First-principles data

* GeS4Te4V4 in F-43m: r²SCAN mean atomic volume 24.0 Å³ per atom
* Br8Co2PbTl in R-3: r²SCAN+U+rVV10 mean atomic volume 30.8 Å³ per atom
* Li7Mn20O40 in Cm: r²SCAN+U mean atomic volume 10.4 Å³ per atom
* AlCuTi in Imma: MACE-MPA-0 (machine-learned potential) mean atomic volume 14.7 Å³ per atom
* HfO8Sn3 in Pmmm: GGA-PBEsol mean atomic volume 12.3 Å³ per atom
* Au2HgS3SnTe in Cm: BEEF-vdW mean atomic volume 29.2 Å³ per atom
* spinel In2O4Zn in Fd-3m: r²SCAN+U mean atomic volume 12.7 Å³ per atom
* La2MgSc in Pmm2: r²SCAN mean atomic volume 29.9 Å³ per atom
* GePt6Si3 in C2/m: HISS mean atomic volume 15.0 Å³ per atom
* CsHgI6Sc in C2: r²SCAN+rVV10 mean atomic volume 46.0 Å³ per atom
* Al2S3 in R-3: GGA-PBEsol mean atomic volume 17.5 Å³ per atom
* Au5Mg4Sc in P4/mmm: r²SCAN mean atomic volume 17.9 Å³ per atom
* SSeTa in R3m, 4:4 superlattice: LDA mean atomic volume 19.3 Å³ per atom
* Br5In2SrTl in Cmc2_1: r²SCAN+rVV10 mean atomic volume 37.3 Å³ per atom
* LiMo2O4 in Imma: r²SCAN+U+rVV10 mean atomic volume 11.7 Å³ per atom
* AsGeMgP in I2_12_12_1: LDA mean atomic volume 22.6 Å³ per atom
* Bi11Sb in Cm: r²SCAN+rVV10 mean atomic volume 35.1 Å³ per atom
* C11H8F7N2O3PS in Pc: r²SCAN+rVV10 mean atomic volume 10.3 Å³ per atom
* N2Sr3 in C2/m, uniaxial strain ε = +3% along [100]: r²SCAN mean atomic volume 21.6 Å³ per atom
* Cs2AgF4 in Cmce: SCAN mean atomic volume 21.0 Å³ per atom [experiment: Cs2AgF4 (I4/mmm): volume 21.27 Å³/atom (diffraction)]
* 1T-HfSe2 in P-3m1, -0.5% uniaxial strain along [11-20]: PET-MAD-S 1.6+D3(BJ) (machine-learned potential) mean atomic volume 25.1 Å³ per atom
* Na2PbI4 in Cmmm, +2.4% biaxial strain in the (001) plane: GGA-PBEsol mean atomic volume 39.0 Å³ per atom
* Eu2GeSe4 in P2_1: r²SCAN+rVV10 mean atomic volume 27.2 Å³ per atom [experiment: volume 28.02 Å³/atom (diffraction)]
* half-Heusler CoGeV: rSCAN mean atomic volume 13.6 Å³ per atom